First-principles data

Calculations on MnGeAs2 in I-42d with B3LYP yield a calculated energy band gap of 1.79 eV. Calculations on tetragonal lithium selenogallate (LiGaSe2) in I-42d, no. 122 (using the LiAlSe2 cell parameters) with HSE12 yield a calculated energy band gap of 3.55 eV. Measurements on unstrained LiGaSe2 (I-42d) find a band gap of 3.3 eV (powder, diffuse reflectance). Calculations on monoclinic KBaBP2O8 in Cc, no. 9 with HSE06 hybrid DFT yield a calculated energy band gap of 7.20 eV. With rev-vdW-DF2, we obtain for monoclinic erbium trichloride (ErCl3) in C2/m, no. 12 (remark: 4f levels left out) a calculated energy band gap of 4.63 eV.